crystal  symmetry  case  method  remark  highest zone-center phonon frequency [cm-1]  experiment
NaAcTi2O6  Amm2  -  r²SCAN  without LO-TO splitting  788  -
WS2  P31m  -  r²SCAN+rVV10  without LO-TO splitting  458  WS2 (P63/mmc): highest zone-centre phonon 438 cm⁻¹ (at 300 K, by infrared reflectance, on a pressed pellet)
SrSnO2  P4mm  -  PBEsol+D3(BJ)  doubtful: it relaxed to a cell whose proportions differ from the given one's by over 8%; without LO-TO splitting  368  -
Al2AsP  R-3m  -  LDA  without LO-TO splitting  327  -
AuAg2Sn  P3m1  -  PBEsol  without LO-TO splitting  163  -
c-BP  -  -3% (001) biaxial strain  PBEsol  without LO-TO splitting  849  unstrained BP (zinc blende, F-43m): highest zone-centre phonon 794 cm⁻¹ (300 K, Raman scattering)
wurtzite ZnO  P63mc  at 7.5 GPa  PBEsol  without LO-TO splitting  567  ZnO (P63mc): highest zone-centre phonon 552 cm⁻¹ (the silent B1 mode, at 10 K, by inelastic neutron scattering, on a single crystal)
AlB2-type NbB2  -  -  PET-OMAD-S (machine-learned potential)  without LO-TO splitting  764  -
half-Heusler TiNiGe  F-43m  -  PBEsol  without LO-TO splitting  289  -
LaMoBO6  P21  -  HSE06  without LO-TO splitting  1471  -
SnGePCl  Pmn21  -  rev-vdW-DF2  without LO-TO splitting  330  -
LiInO2  P4/nmm  +1.5% biaxial strain in the (001) plane  PBE+D3(BJ)  without LO-TO splitting  695  -
half-Heusler ScNiSb  F-43m  under uniaxial strain of -2.4% in the [001] direction  PBEsol  without LO-TO splitting  269  -
ScZnAlO4  R3m  +1% (0001) biaxial strain  PBEsol  without LO-TO splitting  698  -
AgCuTi  P3m1  -  PET-OMat-S (machine-learned potential)  without LO-TO splitting  237  -
TaNbN2  P-6m2  -  PET-OMat-S (machine-learned potential)  without LO-TO splitting  624  -